DFT results

rhombohedral Ba<sub>2</sub>NCl (R-3m) by LDA (remark: without LO-TO splitting) -> highest phonon wavenumber at q = 0 (without LO–TO splitting) 372 1/cm
ordered In<sub>0.5</sub>Ga<sub>0.5</sub>Se, sheet, +2% uniaxial strain along a shortest lattice vector by PET-OMat-S+D3(BJ) (machine-learned potential) (remark: without LO-TO splitting) -> highest phonon wavenumber at q = 0 (without LO–TO splitting) 260 1/cm
tetragonal RbN<sub>3</sub> (P4/mmm) by LDA (remark: without LO-TO splitting) -> highest phonon wavenumber at q = 0 (without LO–TO splitting) 2175 1/cm [experiment: RbN3 (I4/mcm): highest zone-centre phonon 2008 cm⁻¹ (infrared)]
tetragonal Ga<sub>3</sub>NAs<sub>2</sub> (I-4m2) by PBEsol (remark: without LO-TO splitting) -> highest phonon wavenumber at q = 0 (without LO–TO splitting) 435 1/cm
rhombohedral GaBP<sub>2</sub> (R3m) by PBEsol (remark: without LO-TO splitting) -> highest phonon wavenumber at q = 0 (without LO–TO splitting) 722 1/cm
cubic K<sub>3</sub>Sb (Fm-3m) by PBEsol (remark: without LO-TO splitting) -> highest phonon wavenumber at q = 0 (without LO–TO splitting) 119 1/cm
rhombohedral TaVMoC<sub>2</sub> (R3m) by PBEsol (remark: without LO-TO splitting) -> highest phonon wavenumber at q = 0 (without LO–TO splitting) 676 1/cm
cubic Li<sub>2</sub>S, at 15 GPa by PET-OMAD-S (machine-learned potential) (remark: without LO-TO splitting) -> highest phonon wavenumber at q = 0 (without LO–TO splitting) 517 1/cm [experiment: Li2S (Fm-3m) at ambient pressure: highest zone-centre phonon 373 cm⁻¹ (powder, Raman spectroscopy)]
zinc-blende InP by GFN1-xTB (tight binding) (remark: without LO-TO splitting) -> highest phonon wavenumber at q = 0 (without LO–TO splitting) 333 1/cm [experiment: highest zone-centre phonon 302 cm⁻¹ (zinc blende, confocal micro-Raman)]
β′-AuZn by r2SCAN (remark: without LO-TO splitting) -> highest phonon wavenumber at q = 0 (without LO–TO splitting) 136 1/cm
triclinic Mo<sub>2</sub>O<sub>6</sub>·H<sub>2</sub>O (P-1) by r2SCAN+rVV10 (remark: without LO-TO splitting) -> highest phonon wavenumber at q = 0 (without LO–TO splitting) 3593 1/cm
half-Heusler TaFeSb (F-43m) by PBEsol (remark: without LO-TO splitting) -> highest phonon wavenumber at q = 0 (without LO–TO splitting) 278 1/cm
ZnSiN2 (R-3m) by PBEsol (remark: without LO-TO splitting) -> highest phonon wavenumber at q = 0 (without LO–TO splitting) 725 1/cm
TiTaMo2 (P4mm) by EAM (force field) (remark: without LO-TO splitting) -> highest phonon wavenumber at q = 0 (without LO–TO splitting) 258 1/cm
cubic SbAl<sub>3</sub>As<sub>4</sub> (P-43m) by PET-OMAD-S (machine-learned potential) (remark: without LO-TO splitting) -> highest phonon wavenumber at q = 0 (without LO–TO splitting) 331 1/cm
Sc2Ge (P63/mmc) by PBEsol (remark: without LO-TO splitting) -> highest phonon wavenumber at q = 0 (without LO–TO splitting) 270 1/cm
tetragonal Cr<sub>3</sub>MnGaAl (P4mm) by PBEsol (remark: without LO-TO splitting) -> highest phonon wavenumber at q = 0 (without LO–TO splitting) 408 1/cm
wurtzite GaN (P63mc) by PBEsol (remark: without LO-TO splitting) -> highest phonon wavenumber at q = 0 (without LO–TO splitting) 678 1/cm [experiment: highest zone-centre phonon 692 cm⁻¹ (300 K, inelastic x-ray scattering)]
trigonal InAuPdGe (P3m1) by PBEsol (remark: without LO-TO splitting) -> highest phonon wavenumber at q = 0 (without LO–TO splitting) 170 1/cm
rhombohedral KNbO<sub>3</sub> (R3m), -0.5% uniaxial strain along [0001] by PBEsol (remark: without LO-TO splitting) -> highest phonon wavenumber at q = 0 (without LO–TO splitting) 562 1/cm [experiment: unstrained KNbO3 (R3m): highest zone-centre phonon 600 cm⁻¹ (A1(TO) frequency)]
orthorhombic BaB<sub>2</sub>Se<sub>6</sub> (Cmce) by r2SCAN+rVV10 (remark: without LO-TO splitting) -> highest phonon wavenumber at q = 0 (without LO–TO splitting) 651 1/cm
L12 Pt<sub>3</sub>In (Pm-3m) by PET-OMAD-S (machine-learned potential) (remark: without LO-TO splitting) -> highest phonon wavenumber at q = 0 (without LO–TO splitting) 184 1/cm
trigonal SnGe<sub>2</sub>SeTe<sub>2</sub> (P-3m1) by PET-OMat-S (machine-learned potential) (remark: without LO-TO splitting) -> highest phonon wavenumber at q = 0 (without LO–TO splitting) 153 1/cm
trigonal ordered Si<sub>0.5</sub>Ge<sub>0.5</sub> (P3m1), +1.6% biaxial strain in the (0001) plane, other dimensions held by GFN1-xTB (tight binding) (remark: without LO-TO splitting) -> highest phonon wavenumber at q = 0 (without LO–TO splitting) 403 1/cm [experiment: Si0.5Ge0.5 (diamond-type random alloy, Fd-3m): highest zone-centre phonon 490 cm⁻¹ (film, 300 K, Raman scattering)]